Computed values

With r²SCAN+rVV10, we obtain for GdBiO2Br2 (P4mm) an atomic volume of 20 Å3/atom. Calculations on Y2Co4Si3P (#99) (spin-restricted) with SOGGA yield an atomic volume of 14 Å3/atom. With r²SCAN, we obtain for BaV2O6 (#21) an atomic volume of 16 Å3/atom. Calculations on CaAuGe (#194) with MACE-MPA-0 (machine-learned potential) yield an atomic volume of 22 Å3/atom. In experiments on CaAuGe (Pnma), the volume is 20.76 Å³/atom (diffraction). With r²SCAN, we obtain for InTi4N2S (#187) an atomic volume of 13 Å3/atom. Calculations on TaRh5Al4 (P4/mmm) with r²SCAN yield an atomic volume of 14 Å3/atom. With GGA-PBEsol, we obtain for Pb5Sn2Te7 (#71) (Immm configuration, 43% heteroatomic pairs) an atomic volume of 33 Å3/atom. With r²SCAN, we obtain for Ba2Au3Zn4In (#115) an atomic volume of 23 Å3/atom. With r²SCAN+U, we obtain for LaMoO4 (#88) an atomic volume of 14 Å3/atom. Calculations on CdAl2TeO6 (#15) with r²SCAN yield an atomic volume of 13 Å3/atom. With r²SCAN, we obtain for SnMoO4 (#65) an atomic volume of 12 Å3/atom. With r²SCAN, we obtain for BaPb3 (#166) an atomic volume of 34 Å3/atom. Calculations on Pb3S2Se (#15) (-1.6% isotropic strain within the (001) plane) with GGA-PBEsol yield an atomic volume of 26 Å3/atom. With r²SCAN, we obtain for V17B36 (P6/mmm) (no spin) an atomic volume of 8 Å3/atom. Calculations on Sc2Sn3N4 (#164) with vdW-DF3-opt1 yield an atomic volume of 14 Å3/atom. Calculations on NaLi2Se2S7 (Imm2) with GGA-PBEsol yield an atomic volume of 20 Å3/atom.